Task: estimate the DFT-LDA result for orthorhombic Li<sub>2</sub>NpS<sub>3</sub> (space group Cmmm).
Answer: inverse absorption coefficient α⁻¹ at 30.4 nm from time-dependent density functional theory 43.2 nm, inverse absorption coefficient α⁻¹ at 58.4 nm from time-dependent density functional theory 23.8 nm, 30.4 nm reflectivity calculated with time-dependent DFT 0.33 %, 58.4 nm reflectivity calculated with time-dependent DFT 3.2 % and attenuation length at λ = 30.4 nm normalized to its value at λ = 58.4 nm 1.8

Task: estimate the GGA-PBE result for tetragonal NaAlSi (space group P4/nmm) ((001) in-plane biaxial strain of +2%, no out-of-plane cell relaxation).
Answer: density of states within about 0.2 eV of the Fermi energy 0.137 states/eV per atom

Task: estimate the r2SCAN+rVV10 result for rhombohedral LiGdN<sub>2</sub>H<sub>2</sub> (space group R-3m).
Answer: largest local moment 6.89 μB, magnetization 0.00 T and ferromagnetic stabilization energy relative to the lowest competing magnetic order -2 meV per magnetic atom

Task: estimate the GGA-PBEsol result for BaPb2As2 (space group P-3m1).
Answer: density ρ 7.364 g/cm^3, ⟨d<sub>NN</sub>⟩ 2.971 Å, unit-cell parameter a 5.169 Å, c lattice constant 6.837 Å and ⟨d⟩ from the Pb site to its 4 NNs 3.004 Å

Task: estimate the HSE result for LiBO2 (space group P21/c).
Answer: computed band-gap energy 7.43 eV
In experiments on LiBO2 (P21/c), the optical gap is 7.56 eV (vacuum-UV transmission cutoff).

Q: What does r²SCAN give for tetragonal PmAg<sub>5</sub>Zn (space group P4<sub>2</sub>/mmc)?
A: The energy above the convex hull of competing phases is 26 meV atom⁻¹ and the density of states at the Fermi level is 0.44 per eV per atom.

Q: What does r²SCAN give for CaMn2As2 (space group P-3m1)?
A: The density ρ is 4.62 g/cm^3 and the E<sub>coh</sub> is 3.77 eV per atom.

Q: What does HSE give for tetragonal ordered CsSn<sub>0.5</sub>Si<sub>0.5</sub>Te<sub>2</sub> (space group I-42m)?
A: The computed band-gap energy is 1.25 eV.

Q: What does r2SCAN give for Be-doped (10^19 cm⁻³) GaAs alloyed with 45% AlAs and grown at 900 °C with an anion share of 0.65 (remark: in holes, at the solubility limit)?
A: The log₁₀ of the upper limit on doping in cm⁻³ is 20.45.

Q: What does r²SCAN give for K3Ir4Sb4 (space group I-43m)?
A: The magnetic moment per atom is 0.00 μB per atom.

Task: estimate the r²SCAN result for rhombohedral CuHgNb<sub>2</sub>S<sub>4</sub> (space group R3m).
Answer: density ρ 6.19 g/cm^3, energy above the convex hull of competing phases 34 meV atom⁻¹, E<sub>coh</sub> 4.58 eV per atom and density of states at the Fermi level 0.33 per eV per atom

Task: estimate the GGA-PBEsol result for HfP (space group Fm-3m).
Answer: E<sub>form</sub> -1.30 eV per atom

Task: estimate the r²SCAN result for Zr2CS MAX phase (space group P63/mmc).
Answer: density ρ 6.06 g/cm^3, E<sub>coh</sub> 7.04 eV per atom and density of states at the Fermi level 0.18 per eV per atom
When Zr2CS (P63/mmc) is measured, the density is 6.2 g/cm³.

Task: estimate the r²SCAN result for triclinic LiZnAsO<sub>3</sub> (space group P-1).
Answer: mean atomic volume 13.2 Å³ per atom

Task: estimate the r2SCAN+rVV10 result for KSeCN (space group P-1) (remark: without LO-TO splitting).
Answer: top zone-centre optical mode 2114 cm-1
As measured, KSeCN (P21/c) has a highest zone-centre phonon of 2074 cm⁻¹ (powder, Raman).

Q: What does GGA-PBEsol give for Ruddlesden-Popper Sr2TiO4 (space group I4/mmm) (at 8 GPa)?
A: The (V − V<sub>0</sub>)/V<sub>0</sub> is -4.984 %.